Calculated properties

CsInTe2 (space group I4/mcm, tetragonal)
functional: r²SCAN+rVV10
bulk modulus: 19 GPa

IrRhAg2 (space group P3m1)
functional: LDA
theoretical band gap: 0.00 eV

MgZn2O3 (space group I-4m2, tetragonal), uniaxially strained by +4.5% along [001], zero transverse strain
functional: PET-MAD-S 1.6 (machine-learned potential)
energy relative to the unstrained cell: 11.76 meV/atom
uniaxial stress, positive in tension: 7.003 GPa

CsBaClI2 (space group P4/mmm, tetragonal)
functional: PBE
electron effective mass: 0.39 m_e

Zr3TiNi4Sn4 (space group P-43m, cubic)
functional: PBEsol
longitudinal speed of sound in a polycrystal: 5.517 km/s
transverse speed of sound in a polycrystal: 3.148 km/s
elastic Debye temperature: 395.8 K

NaAlB2O5 (space group P1, triclinic)
functional: r²SCAN+rVV10
volume: 10.7 Å³/atom

AlCu3 (space group P-6m2, hexagonal)
functional: PBEsol
volume: 12.2 Å³/atom

TbRhBi (space group P63mc, hexagonal)
functional: r2SCAN
formation energy: -0.81 eV/atom

tetragonal PbTiO3, +1% biaxial strain parallel to (001)
functional: PBEsol
volume: 12.6 Å³/atom
experiment: unstrained PbTiO3 (P4mm): volume 12.67 Å³/atom (158 K, diffraction)

HfNCl (space group P3m1)
functional: r²SCAN+rVV10
density: 6.93 g/cm³
energy above competing phases: 279 meV/atom
cohesive energy: 6.18 eV/atom

ThIrSi (space group P-6m2)
functional: r2SCAN
density: 11.96 g/cm³
energy above competing phases: 73 meV/atom
cohesive energy: 6.94 eV/atom
states at Fermi level: 0.95 per eV per atom

CsZn(CO3)F (space group P3)
functional: r2SCAN
volume: 16.6 Å³/atom